Computed values

According to strained cells' stresses (r2SCAN), Ba4BiNSe (No. 107) (temperature: 600, bands: hse06, carriers: holes, doping: 19) has an input longitudinal modulus for the AMSET calculation of 53 GPa.
At the DFT (r2SCAN) level, Y3RhPt2AlSn2 (Amm2) shows a N(EF) including spin-orbit coupling of 0.50 per eV per atom.
At the r2SCAN+rVV10 level, C14H14F3NO2 (No. 2) shows a m*_DOS (electrons) of 6.2 m_e, a NC (300 K) of 3.9e+20 cm⁻³, an energy separation to the next conduction band of 0.01 eV, a valence-band hole effective mass of 2.3 m_e, a density of states effective mass of holes of 2.9 m_e and a NV (300 K) of 1.2e+20 cm⁻³.
According to PBEsol+DMFT, Fe3SnAl2 (P4/mmm) has a largest lasting magnetic moment of any d shell in the paramagnetic regime of 0.677 μB, a largest instantaneous d-electron local moment of 1.757 μB and a mass enhancement m*/m of 1.688.
According to r2SCAN+rVV10, Sb2Se2S (R-3m) has a calculated Eg (monolayer) of 0.79 eV, a calculated minimum direct band gap of the monolayer of 0.99 eV and a calculated monolayer band gap with spin-orbit coupling of 0.68 eV.
At the SCAN+rVV10 level, bismuth selenochloride (No. 186) shows a V/N of 30 Å³ per atom.
In experiments on unstrained Nb3Rh (Pm-3n), the volume is 16.73 Å³/atom (diffraction). According to HSE12+SOC, Nb3Rh (No. 223) (biaxial ε∥ = +1.5%, (001) plane) has a V/N of 17 Å³ per atom.
According to r2SCAN+rVV10, a Cr2Mn(10-10) slab (No. 164) (10.2 Å thick film) has an electronic density of states near the Fermi level (within about 0.2 eV) of 1.177 states/eV per atom.
According to DFT (r2SCAN), ScRu2 (Fd-3m) has a G-modulus of 44.1 GPa, an elastic modulus of 123 GPa, a ν of 0.40, a ρ_calc of 8.46 g/cc, a bulk modulus of 201 GPa and a universal anisotropy factor AU of 1.9.
According to r2SCAN with HSE06 band edges, ZrIr2 on GaN(0001) (remark: this method failed its lab check) has an n-type SBH of 1.02 eV and a p-type SBH of 2.14 eV.
At the r2SCAN+U level, La2MnFeO6 (No. 12) shows a largest sphere-integrated spin magnetic moment of 3.92 μB.
According to DFT (r2SCAN), α-copper pyrophosphate (No. 15) has an elastic modulus c46 of 22.8 GPa.
According to DFT (r2SCAN), Sr2Ti4O9F2 (No. 12) (calculated at 300 K) has a κL ∥ a (within one 100 nm grain) of 1.8 W/m-K, a lattice contribution to the thermal conductivity along b within one grain of size 100 nm of 2.9 W/m-K and a c-axis κph within one 100 nm crystallite of 1.9 W/m-K.
At the DFT (r2SCAN) level, MgMnPd6 (P4/mmm) shows a worst-axis resistivity scaling figure of merit ρ0 × λ of 15.2 ×10⁻¹⁶ Ω m².
At the OFR2 level, TiWRu3Al3 (Pmm2) shows a V/N of 14 Å³ per atom.
At the r2SCAN+rVV10 level, C9H17NO2 (No. 2) shows a shortest H–O bond length of 0.98 Å, a shortest H–N bond length of 1.02 Å, a shortest C–H bond length of 1.09 Å and a shortest C–O bond length of 1.25 Å.
According to DFT (r2SCAN), Zr2ON2 (No. 1) has a Zr 4d orbital occupancy per atom of 1.9, a VBM-referenced center of mass of the occupied Zr 4d partial DOS of -3.07 eV, an O 2p orbital occupancy per atom of 4.9, a VBM-referenced center of mass of the occupied O 2p partial DOS of -3.81 eV, a N 2p orbital occupancy per atom of 4.2 and a VBM-referenced center of mass of the occupied N 2p partial DOS of -1.98 eV.
At the DFT (r2SCAN) level, Y3Mg3Pd2Ag (P-62m) shows an average QTAIM charge of Y of 1.56 e, an average QTAIM charge of Mg of 1.28 e, an average QTAIM charge of Pd of -2.77 e and an average QTAIM charge of Ag of -2.98 e.
At the DFT (r2SCAN) level, Ta3Mo5 (No. 10) shows an absorption cross section per particle volume (C_abs/V) for a small sphere immersed in water, 400 to 700 nm of 10 μm²/μm³ and an absorption cross section per particle volume (C_abs/V) for a small sphere immersed in water, 700 to 1350 nm of 3.8 μm²/μm³.
At the r2SCAN with independent particles and HSE06's gap, where absorption reaches 1 per μm level, CuGa3P2Se2 (No. 115) shows a photon energy at α = 1 × 10⁴ cm⁻¹ of 1.71 eV.
According to DFT (r2SCAN), Fr2MoOI5 (No. 107) (-4.5% uniaxial deformation along [110], cell otherwise fixed) (remark: not the ground state) has a maximum local spin moment of 0.461 μB, an E_strain of 4.078 meV per atom and a uniaxial tensile stress (negative in compression) of -0.685 GPa.
At the DFT (r2SCAN) level, Pb4Zr3TiO12 (I4mm) shows a m*_DOS (electrons) of 0.34 m_e, a NC (300 K) of 5e+18 cm⁻³, an energy separation to the next conduction band of 0.27 eV, a valence-band hole effective mass of 0.65 m_e, a density of states effective mass of holes of 1.1 m_e and a NV (300 K) of 2.9e+19 cm⁻³.
According to PBEsol+DMFT, A15 Nb3In (biaxial ε∥ = +0.5%, (110) plane) has a largest lasting magnetic moment of any d shell in the paramagnetic regime of 0.213 μB, a largest instantaneous d-electron local moment of 1.758 μB and a mass enhancement m*/m of 1.152.
At the r2SCAN+rVV10 level, TlSbSiSe4 (No. 11) shows a ΔEf of -0.4 eV per atom.
According to DFT (r2SCAN), Y2BiRuO8 (Cmmm) has an EFG Vzz (Y) of 1.44 ×10²¹ V/m², a ηQ(Y) of 0.42, an EFG Vzz (Bi) of 39.5 ×10²¹ V/m², a ηQ(Bi) of 0.29, a size of the Bi NMR quadrupolar coupling CQ of 403 MHz and a highest Bi NQR frequency of 66.7 MHz.
According to r2SCAN with spin–orbit coupling, n-type carriers in SrAl2Ge2 (No. 164) (remark: The undoped crystal's own electrons and holes change the coefficient by 10 μV/K or more up to 10²⁰ per cm³ at 300 K, up to 10²⁰ at 600 K and up to 10²⁰ at 900 K, and the second set's often at heavier doping and lower temperature too. Those values hang on the overlap, and on giving electrons and holes the same relaxation time. r2SCAN can close a real gap. HSE06 gives these bands no gap) has a thermoelectric power at 900 K and a carrier density of 1e+18 cm⁻³ of -78 μV K⁻¹, a thermoelectric power at 900 K and a carrier density of 1e+19 cm⁻³ of -81 μV K⁻¹, a thermoelectric power at 900 K and a carrier density of 1e+20 cm⁻³ of -102 μV K⁻¹ and a thermoelectric power at 900 K and a carrier density of 1e+21 cm⁻³ of -84 μV K⁻¹.
According to HSE06 with spin–orbit coupling, SnSiP3 (No. 62) has an a-axis Seebeck coefficient αa (undoped, T = 300 K) of 6 μV K⁻¹, an a-axis Seebeck coefficient αa (undoped, T = 600 K) of 10 μV K⁻¹, an a-axis Seebeck coefficient αa (undoped, T = 900 K) of 13 μV K⁻¹, an undoped b-axis Seebeck coefficient at 300 K of -3 μV K⁻¹, an undoped b-axis Seebeck coefficient at 600 K of -6 μV K⁻¹ and an undoped b-axis Seebeck coefficient at 900 K of -10 μV K⁻¹.
According to DFT (r2SCAN), SrHfN2 (No. 33) has a r2SCAN high-frequency relative permittivity of 5.17.
When NbC (Fm-3m) is measured, the formation enthalpy is -138 kJ/mol (298 K). At the vdW-DF3-opt2 level, NbC (Cmcm) shows a ΔEf of -0.3 eV per atom.
According to DFT (r2SCAN), A15 Nb3Pt (No. 223) has a superconducting energy gap of 5.7 meV, a relative spread of the superconducting gap of 18 %, a London penetration length of 130 nm, a SC coherence length (ξ) of 1.9 nm, a γ (with electron-phonon mass enhancement) of 50 mJ/(K² mol of formula units) and a DOS at EF summed over both spin channels of 1.56 per eV per atom.
At the DFT (r2SCAN) level, Pd12In3Ga (No. 123) shows a plasma frequency of 4.58 eV, an RMS Fermi velocity of 4.21 ×10⁵ m/s, an interconnect figure of merit ρλ of 11.9 ×10⁻¹⁶ Ω m², a minimum plasma energy ħω_p of 4.11 eV, an ωp,max of 4.80 eV and a figure of merit ρλ along the optimal transport axis of 10.8 ×10⁻¹⁶ Ω m².
According to LAK, YAgSn2S4 (P2/m) (remark: doubtful: it includes the strain energy of another functional's geometry) has a ΔEf of -0.9 eV per atom.